{"compound": "CaSc2Pd9", "space_group": "P4/mmm", "method": "DFT (r2SCAN)", "450 nm reflectance [%]": 62, "550 nm reflectance [%]": 58, "633 nm reflectance [%]": 47, "650 nm reflectance [%]": 47}
{"compound": "Ti3HfCN3", "space_group": "Pm-3m", "system": "neutral point defect N_i, 32-site supercell", "method": "HISS", "mean density of states in a window of roughly ±0.4 eV centred on EF [states/eV per atom]": 0.268}
{"compound": "Nb2PdSn2", "space_group": "Imma", "method": "DFT (r2SCAN)", "magnetization M [Bohr magnetons per atom]": 0.00}
{"compound": "D022-MgAl3", "space_group": "I4/mmm", "method": "DFT (r2SCAN)", "compression modulus [GPa]": 74}
{"compound": "Ta4Co2N", "space_group": "Fd-3m", "method": "DFT (r2SCAN)", "computed band gap [eV]": 0.00}
{"compound": "Y6Zn5Al", "space_group": "Cmmm", "system": "(010) surface, 15.0 Å film", "method": "DFT-PBEsol", "WF [eV]": 3.57}
{"compound": "MgZnO2", "space_group": "Pna2_1", "method": "DFT (r2SCAN)", "largest electro-optic tensor element rij [pm/V]": 3.27, "maximum n³r [pm/V]": 20.7, "max. EO figure of merit n³r/εr (εr parallel to the field) [pm/V]": 2.70}
{"compound": "CaMo3(BO3)4", "space_group": "C2", "method": "r2SCAN+U", "m*_DOS (electrons) [m_0]": 5.1, "Nc at room temperature [per cm³]": 2.9e+20, "gap to the next-higher conduction band in the same spin channel [eV]": 3.11, "energy offset to the CBM of the other spin channel [eV]": 1.25, "valence-band hole effective mass [m_0]": 5.7, "valence band DOS mass [m_0]": 5.4}
{"compound": "Sr3Cd2Sn3", "space_group": "Cmcm", "method": "DFT (r2SCAN)", "magnetization M [Bohr magnetons per atom]": 0.00}
{"compound": "film of Nb3Sn(100) [Pm-3n] on BeS(100) [F-43m]", "method": "r2SCAN+rVV10", "remark": "this method failed a lab check: work of separation", "work of separation per unit area [J/m^2]": 1.82}
{"compound": "ErPtGa", "space_group": "Pnma", "method": "DFT (r2SCAN)", "erbium 5d density of states at the Fermi energy per eV per erbium atom": 0.51, "platinum 5d density of states at the Fermi energy per eV per platinum atom": 0.20, "gallium 4s density of states at the Fermi energy per eV per gallium atom": 0.042, "gallium 4p density of states at the Fermi energy per eV per gallium atom": 0.49}
{"compound": "RbTaO3", "space_group": "R-3", "method": "hybrid DFT (HSE06)", "average volume per atom [A^3/atom]": 16.5, "measured": "RbTaO3 (C2/m): volume 16.53 Å³/atom (diffraction)"}